Simulation summary

Calculations on GdInF6 in P21/m with r2SCAN yield a shear modulus of 42 GPa and a Young's modulus of 107 GPa. Calculations on K₂NiF₆ in #225 with r2SCAN+rVV10 yield a bulk modulus of 29 GPa. Calculations on CuAu-ordered Ga₀.₅Al₀.₅As in #115 (-0.8% uniaxial strain along [001]) with CHGNet 0.3.0 (machine-learned potential) yield a volume of 23.7 Å³/atom. With HSE06, we obtain for Tl₄Sn₃O₈ in #164 (carriers: holes) a hole mass in HSE06, in the lightest direction of 1.39 mₑ, a hole mass in HSE06, in the heaviest direction of 5.28 mₑ, a density-of-states mass of the holes in HSE06 of 4.41 mₑ, an assured density-of-states mass of the holes in HSE06 of 4.41 mₑ, a complexity factor of the holes in HSE06 of 2 and an assured complexity factor of the holes in HSE06 of 2. Calculations on rhombohedral LaGaO₃ (temperature: 300, grain: 20) with Boltzmann equation in r2SCAN yield a mean lattice thermal conductivity at 300 K by the Boltzmann equation in r2SCAN of 3.50 W/(m K), a lattice thermal conductivity in its worst direction at 300 K by the Boltzmann equation in r2SCAN of 3.21 W/(m K), a ratio of the best direction's lattice thermal conductivity to the worst's at 300 K by the Boltzmann equation in r2SCAN of 1.28, a mean width of the phonons, as a share of their frequency, at 300 K by the Boltzmann equation in r2SCAN of 3.8 %, a share of the lattice thermal conductivity that is tunnelling between modes at 300 K by the Boltzmann equation in r2SCAN of 15 % and a lattice thermal conductivity in r2SCAN at 300 K in grains of 20 nm of 2.6 W/(m K). With r2SCAN+rVV10, we obtain for TlSbO₃ in #12 a volume of 18.4 Å³/atom. Experiment gives TlSbO3 (P6322) a volume of 17.40 Å³/atom (diffraction). Calculations on In₂GaN₃ in #164 (+3% biaxial strain in the (0001) plane) with r2SCAN yield a calculated band gap of 0.39 eV. With r2SCAN, we obtain for LiTiO(AsO4) in Aem2 a density of 3.69 g/cm³, an energy above competing phases of 52 meV/atom and a cohesive energy of 5.20 eV/atom. Calculations on CdCSe₃ in #167 with PBE yield a formation energy of 0.24 eV/atom. Calculations on ZrPd₃Cd₂ in #164 with r2SCAN yield a calculated band gap of 0.00 eV. With r2SCAN, we obtain for NaZrSbO in #129 a volume of 18.8 Å³/atom. Calculations on Na2BaZn in P4mm with PBEsol yield a logarithmic mean energy of the phonons that couple of 6.9 meV and a product of λ and the phonons' mean square energy of 17 meV². With DD-r2SCANH, we obtain for high-temperature clinoenstatite (MgSiO3) in C2/c an excess of the least direct gap over the band gap by DD-r2SCANH of 0.15 eV. With r2SCAN, we obtain for Ba₂ZnAs₂ in #72 a volume of 30.7 Å³/atom. In experiments on Ba2ZnAs2 (Ibam), the volume is 30.14 Å³/atom (200 K, diffraction). Calculations on Ga₂BP₃ in #156 with GW (G₀W₀@PBE) yield a calculated smallest direct gap of 1.571 eV. Calculations on AgPbI3 in C2/m with r2SCAN yield a magnetic moment of 0.00 μB/atom. Calculations on Cu₃MnO₅ in #20 (transition: Curie) with PBE force theorem yield a Curie-Weiss temperature by the force theorem of 255 K and a magnon bandwidth by the force theorem of 81 meV. Calculations on Li₂TaNbO₆(112̄0) surface in #148 (5.2 Å film) with vdW-DF-C09 (remark: doubtful: it includes the strain energy of another functional's geometry) yield a surface energy of 1.29 J/m2. Calculations on CsCl-type LuAu with r2SCAN yield a magnetic moment of 0.00 μB/atom. Calculations on ordered Ga₀.₅Al₀.₅Cl₂ in #52 with r2SCAN+D4 yield a volume of 26.6 Å³/atom. Calculations on Na₂POS₂ in #12 with HSE06 yield a calculated band gap of 4.25 eV. With PBEsol, we obtain for ordered In₀.₅Al₀.₅N in #166 a volume of 10.4 Å³/atom. With HSE06, we obtain for ordered Ge₀.₅Si₀.₅O₂ in #65 (+1% uniaxial strain along [010]) a calculated band gap of 4.58 eV. With r2SCAN+U+rVV10, we obtain for Tl₇V₂O₂Br₈ in #71 a formation energy of -1.18 eV/atom. With r2SCAN+U, we obtain for LiGe₂VO₆ in #15 a magnetic moment of 0.00 μB/atom. Calculations on TiMnAs2 in P-3m1 with r2SCAN yield a largest atomic moment of 3.78 μB, a magnetisation of 0.70 T, a size of the spin polarisation at Fermi level of 1 % and a lead of parallel spins over the best other order of 42 meV per magnetic atom. Calculations on ZrCoBi in #216 with HSE06 yield a calculated least direct gap of 2.31 eV. With LDA, we obtain for wolframite InTaO₄ (on the lattice of YTaO4) a calculated band gap of 3.28 eV. Calculations on CaMg2Sb2 in P-3m1 with LDA yield a volume of 26.7 Å³/atom. In the lab, it shows a volume of 28.51 Å³/atom (diffraction). With VASP (PBEsol with hybrid band edges), we obtain for BP, doped with 10^20.35 cm⁻³ Si, grown at 1100 °C with anion share 0.5 and 10^−1 bar of hydrogen, annealed at 700 °C a log10 of the holes per cm³ of 18.48, a log10 of the solubility per cm³ of 18.64 and a supersaturation of 0.480 eV. With r2SCAN, we obtain for ZrCo₂Zn in #225 a magnetic moment of 0.00 μB/atom. Calculations on LaRhZn2Al2 in Cmmm with phonons alone in r2SCAN, at 300 K yield a mean free path of electrons at 300 K in r2SCAN of 6.5 nm.